{"compound": "cadmium metaarsenate", "space_group": "P-31m, No. 162", "system": "uniaxial strain ε = +0.75% along [0001]", "method": "DFT-PBEsol", "cell length a [angstrom]": 4.874, "unit cell dimension c [angstrom]": 4.925, "mass per unit volume [g/cm^3]": 5.870, "⟨d_NN⟩ [angstrom]": 1.903, "d_min(As–first shell) [angstrom]": 1.851, "largest As–ligand distance in the first coordination shell [angstrom]": 1.851, "experiment": "unstrained CdAs2O6 (PbSb2O6 type, P-31m): a = 4.83, c = 4.87 Å"}
{"compound": "Li2AgP", "space_group": "P6_3/mmc, No. 194", "method": "DFT-r2SCAN", "net magnetic moment μ [μB/atom]": 0.00}
{"compound": "θ-tantalum nitride", "system": "uniaxial strain ε = +4.5% along [0001]", "method": "r2SCAN+SOC", "atomic volume [Å³ per atom]": 11.1, "experiment": "unstrained TaN (P-6m2): volume = 10.78 Å³/atom (diffraction)"}
{"compound": "Cd2MnTiO6", "space_group": "R3, No. 146", "method": "DFT-PBE", "calculated minimum direct energy gap [eV]": 1.83}
{"compound": "PbBr2", "space_group": "P63mc", "system": "sheet, 3 layers", "method": "r2SCAN+rVV10", "cleavage energy E_cl [J/m2]": 0.18}
{"compound": "SrSn3As4", "space_group": "R-3m, No. 166", "method": "linear response in r2SCAN", "electron-phonon coupling constant λ": 0.36}
{"compound": "Sr5Ni2O4Cl6", "space_group": "I4/mmm, No. 139", "method": "DFT-r2SCAN", "highest magnetic moment on any atom [μB]": 1.53, "μ_0M [T]": 0.00}
{"compound": "Ru3IrCo3", "space_group": "P3m1", "method": "PET-OMat-S (machine-learned potential)", "lowest zone-centre optic mode frequency (negative when imaginary) [1/cm]": 29.77}
{"compound": "lithium gallate", "space_group": "P4/mmm, No. 123", "method": "DFT (LDA)", "structural energy difference relative to the Pna21 form [meV atom⁻¹]": 111.2}
{"compound": "potassium magnesium chloride", "space_group": "Pm-3m, No. 221", "method": "vdW-DF-cx", "lowest zone-centre optic mode frequency (negative when imaginary) [1/cm]": 65.99}
{"compound": "KNaAg2F5", "space_group": "Pmc2_1, No. 26", "method": "DFT-r2SCAN", "atomic volume [Å³ per atom]": 15.4}
{"compound": "Cu2InAlO4", "space_group": "R-3m, No. 166", "method": "HSEsol", "calculated E_g [eV]": 2.03}